Calculated properties

Calculations on HfScSi4 (Amm2, No. 38) with DFT-r2SCAN yield a G of 91.1 GPa, an elastic modulus of 215 GPa, a Poisson's ratio (μ) of 0.18, a density ρ of 5.64 g/cm³, a bulk modulus under hydrostatic loading of 106 GPa and a universal anisotropy of 0.68.

Calculations on a cubic BAs (110)/cubic CdSe (110) stack with r²SCAN+rVV10 with HSE06 band edges yield a valence band offset E_v(film) − E_v(substrate) of 0.948 eV and a conduction band offset E_c(film) − E_c(substrate) of 1.31 eV.

With DFT-HSE06, we obtain for cadmium oxide (CdO) (Pm-3n, No. 223) a volume of 20.3 A^3/atom. Experiment gives CdO (Fm-3m) a volume of 12.94 Å³/atom (diffraction).

Calculations on Rb2MoO6Se (Pnma, No. 62) with DFT-r2SCAN yield an E(VB) − E(VB−1) of 0.00 eV.

With r²SCAN+rVV10, we obtain for C3H11ClNOP (P-1, No. 2) an occupation n_2p per O atom of 5.0, a centre of gravity of the occupied O 2p states with respect to the top of the valence band of -2.00 eV, an occupation n_2p per N atom of 4.0, a centre of gravity of the occupied N 2p states with respect to the top of the valence band of -6.79 eV, an occupation n_3p per Cl atom of 5.7 and a centre of gravity of the occupied Cl 3p states with respect to the top of the valence band of -0.20 eV.

With r²SCAN+rVV10, harmonic, we obtain for NbTaSe (P4/nmm, No. 129) a lowest cell-doubling phonon frequency (r2SCAN, negative if imaginary) of 23 cm^-1, a r2SCAN frequency of the highest-lying Γ phonon before the LO-TO correction of 225 cm^-1, a minimum optical phonon frequency at q = 0 (r2SCAN, imaginary given as negative) of 52 cm^-1, a first moment of the normalized r2SCAN phonon density of states of 160 cm^-1, a zero-point energy E_ZP from r2SCAN phonons of 29.8 meV/atom and a band-edge frequency ratio f_upper/f_lower of the first phononic bandgap calculated with r2SCAN (1 if no gap exists) of 1.

Calculations on GaInTe2 (I4/mcm, No. 140) (-1.5% uniaxial strain along [100]) with DFT-PBEsol yield an E(ε) − E(0) of 0.791 meV/atom and a uniaxial stress σ (positive in tension) of -0.602 GPa.

With DFT-r2SCAN, we obtain for Ga3In4AuBa2 (P-4m2, No. 115) a spectral reflectance R(λ) at 450 nm of 59 %, a spectral reflectance R(λ) at 550 nm of 59 %, a spectral reflectance R(λ) at 633 nm of 60 % and a spectral reflectance R(λ) at 650 nm of 60 %.